Simulation summary

Formula	Symmetry	Case	Functional	Result	observed
hexagonal CdTe	-	-	PBEsol	softest optical mode frequency at q = 0 (negative if unstable) 26.95 cm-1; lattice thermal conductivity (κxx + κyy + κzz)/3 at 300 K 5.045 W m-1 K-1; lattice thermal conductivity perpendicular to the c axis at 300 K 4.812 W m-1 K-1; c-axis κ_lat at 300 K 5.511 W m-1 K-1; mean phonon thermal conductivity κph at 300 K, excluding phonon-isotope scattering 5.135 W m-1 K-1	CdTe (F-43m): thermal conductivity = 0.06 W/(cm K) (298 K, approximate value), thermal conductivity = 6.2 W/(m K), thermal conductivity = 7.5 W/(m K) (300 K)
β-Sn	-	+0.8% isotropic strain within the (001) plane	r²SCAN	softest optical mode frequency at q = 0 (negative if unstable) 47.07 cm-1	-
tetragonal PdO	P4_2/mmc, No. 131	under 10 GPa	RPBE	softest optical mode frequency at q = 0 (negative if unstable) 151.5 cm-1	-
TiTaCo6	P-6m2	-	SevenNet-l3i5 (machine-learned potential)	softest optical mode frequency at q = 0 (negative if unstable) 71.54 cm-1	-
MoSi2-type TaNi2	-	-	PBE	softest optical mode frequency at q = 0 (negative if unstable) 170.3 cm-1	-
VWCN	R3m, No. 160	-	PET-MAD-S 1.6 (machine-learned potential)	softest optical mode frequency at q = 0 (negative if unstable) 204.2 cm-1	-
Ir2GeSi	Fm-3m, No. 225	-	SevenNet-0 (machine-learned potential)	softest optical mode frequency at q = 0 (negative if unstable) -131.2 cm-1	-
Fe2PtCo	I4/mmm, No. 139	-	EAM (force field)	softest optical mode frequency at q = 0 (negative if unstable) 130.3 cm-1	-
hcp Ru	-	under 9 GPa	EAM (force field)	softest optical mode frequency at q = 0 (negative if unstable) 145.6 cm-1	-
wurtzite ZnS	-	+1% uniaxial strain parallel to [0001]	AM05	softest optical mode frequency at q = 0 (negative if unstable) 73.29 cm-1	-
GaBP2	P-4m2, No. 115	-	LDA	softest optical mode frequency at q = 0 (negative if unstable) 163.1 cm-1	-
TaNbN	P4/nmm, No. 129	-	PBEsol	softest optical mode frequency at q = 0 (negative if unstable) 99.98 cm-1; 300 K lattice-scattering resistivity in the basal plane 19.48 uOhm cm; phonon contribution to the c-axis resistivity at 300 K 77.03 uOhm cm; electron-phonon interaction constant lambda 0.621; electronic mean free path at T = 300 K 3.993 nm	-
NiSi2	Fm-3m	at 4 GPa	GFN1-xTB (tight binding)	softest optical mode frequency at q = 0 (negative if unstable) 195.9 cm-1	-
Ca2ZnAs2	I4/mmm, No. 139	-	PET-OMat-S (machine-learned potential)	softest optical mode frequency at q = 0 (negative if unstable) 38.93 cm-1	-
CdCS3	R-3c	-	PBEsol	softest optical mode frequency at q = 0 (negative if unstable) -64.64 cm-1; direction-averaged optical dielectric constant 7.938; directionally averaged long-wavelength refractive index 2.817	-
Na3As-type Na3P	-	-2% isotropic strain within the (0001) plane	r²SCAN	softest optical mode frequency at q = 0 (negative if unstable) 80.60 cm-1	-
Si3Sb4	P31c	-	PET-OMat-S (machine-learned potential)	softest optical mode frequency at q = 0 (negative if unstable) 37.50 cm-1	-
antifluorite Na2Te	-	-	PBEsol	softest optical mode frequency at q = 0 (negative if unstable) 139.0 cm-1; lattice thermal conductivity (κxx + κyy + κzz)/3 at 300 K 3.623 W m-1 K-1; mean phonon thermal conductivity κph at 300 K, excluding phonon-isotope scattering 3.658 W m-1 K-1	-
hexagonal close-packed Y	-	-	AM05	softest optical mode frequency at q = 0 (negative if unstable) 88.52 cm-1	-
NbTiN2	P4/nmm, No. 129	-	PBEsol	softest optical mode frequency at q = 0 (negative if unstable) 117.0 cm-1	-
blue gold (AuIn2)	-	+2% isotropic strain within the (111) plane	RPBE	softest optical mode frequency at q = 0 (negative if unstable) 91.80 cm-1	-
InBSb2	P-4m2	-	LDA	softest optical mode frequency at q = 0 (negative if unstable) 43.82 cm-1	-
HfSiC2	P3m1, No. 156	-	PBEsol	softest optical mode frequency at q = 0 (negative if unstable) 160.9 cm-1; direction-averaged optical dielectric constant 11.99; lattice thermal conductivity (κxx + κyy + κzz)/3 at 300 K 42.19 W m-1 K-1; lattice thermal conductivity perpendicular to the c axis at 300 K 49.49 W m-1 K-1; c-axis κ_lat at 300 K 27.57 W m-1 K-1; mean phonon thermal conductivity κph at 300 K, excluding phonon-isotope scattering 43.31 W m-1 K-1	-
BaMg2Sb2	P-3m1, No. 164	-	PBEsol	softest optical mode frequency at q = 0 (negative if unstable) 69.81 cm-1; lattice thermal conductivity (κxx + κyy + κzz)/3 at 300 K 6.317 W m-1 K-1; lattice thermal conductivity perpendicular to the c axis at 300 K 6.484 W m-1 K-1; c-axis κ_lat at 300 K 5.981 W m-1 K-1; mean phonon thermal conductivity κph at 300 K, excluding phonon-isotope scattering 6.436 W m-1 K-1	-